{"formula": "BiCr(SeO3)3", "sg": "P212121, No. 19", "xc": "r2SCAN+U", "Se–O nearest-neighbor distance [Å]": 1.69, "Cr–O nearest-neighbor distance [Å]": 1.97, "Bi–O nearest-neighbor distance [Å]": 2.20}
{"formula": "C18H10N4O4Zn", "sg": "P-1, No. 2", "xc": "r2SCAN+rVV10", "K_0 [GPa]": 22}
{"formula": "MnPt5", "sg": "P-62m, No. 189", "xc": "r²SCAN", "magnetic moment per atom [μB per atom]": 0.00}
{"formula": "V2P", "sg": "Pnnm, No. 58", "case": "(110) facet", "xc": "r²SCAN", "surface formation energy [J m-2]": 2.35}
{"formula": "Ta5VC6", "sg": "C2/m, No. 12", "xc": "r²SCAN", "D(E_F) with spin-orbit interaction [per eV per atom]": 0.30, "cohesive energy with SOC [eV atom⁻¹]": 7.97}
{"formula": "CrBr2", "sg": "P42/mnm", "case": "(001) surface, 9.4 Å film", "xc": "r²SCAN", "surface formation energy [J m-2]": 0.59}
{"formula": "CaCu2P4", "sg": "I4/mmm", "xc": "GGA-PBEsol", "remark": "without LO-TO splitting", "ω_max(Γ) [cm⁻¹]": 506}
{"formula": "BiO(IO3)", "sg": "Pca21, No. 29", "xc": "vdW-DF3-opt2", "volume per atom [Å3/atom]": 14.8, "experiment": "volume = 14.96 Å³/atom (296 K, diffraction)"}
{"formula": "NaSc(SeO3)2", "sg": "Pnma", "xc": "optB88-vdW", "calculated direct band gap [eV]": 3.83, "experiment": "optical gap = 5.5 eV (298 K, UV-vis diffuse reflectance)"}
{"formula": "NiFe2SiO6", "sg": "P21/c", "xc": "r2SCAN+U", "remark": "the magnetic order is undecided", "magnetic moment per atom [μB per atom]": 0.20}
{"formula": "Ag3Sn4", "sg": "C2/m, No. 12", "xc": "r²SCAN", "g(E_F) [per eV per atom]": 0.35}
{"formula": "Pb4SeS2Te", "sg": "Pmmm, No. 47", "xc": "GGA-PBEsol", "lowest q = 0 optical phonon frequency ν_opt (minus sign if imaginary) [cm⁻¹]": -54.66}
{"formula": "SrCa3Ti4O12", "sg": "Pm", "xc": "HSE06", "ΔE_f [eV atom⁻¹]": -3.26}
{"formula": "TiRh4Zn2Al", "sg": "P4/mmm, No. 123", "case": "(100) facet, outermost layer Rh2ZnAl, subsurface TiRh2Zn and, on the other side, outermost layer TiRh2Zn, subsurface Rh2ZnAl", "xc": "r²SCAN", "average surface energy [J m-2]": 2.19, "directionally averaged mean tensile surface stress f [N/m]": 2.6}
{"formula": "Sc2Pt4Ga3", "sg": "C2/m", "xc": "r²SCAN", "unscreened plasma energy of the conduction electrons [eV]": 3.64, "smallest principal Drude plasma energy ħω_p [eV]": 2.97, "first (lowest) plasmon energy [eV]": 14.14, "localised surface plasmon Q factor (−ε_1/ε_2) for 633 nm light": 0.14, "solar absorptance α_s (opaque) [%]": 43, "luminous transmittance of a 10 nm thick film [%]": 27}
{"formula": "SiYAlOxNy glass (Si:Y:Al = 49:30:21, O:N = 68:32)", "xc": "r2SCAN+rVV10", "remark": "a learned potential made the glass", "k_min(300 K) in the Cahill-Pohl model [W/mK]": 1.2, "high-temperature amorphous limit of thermal conductivity (Cahill–Pohl) [W/mK]": 1.5, "speed of sound (longitudinal) [km s⁻¹]": 6.78, "shear wave velocity [km s⁻¹]": 3.68}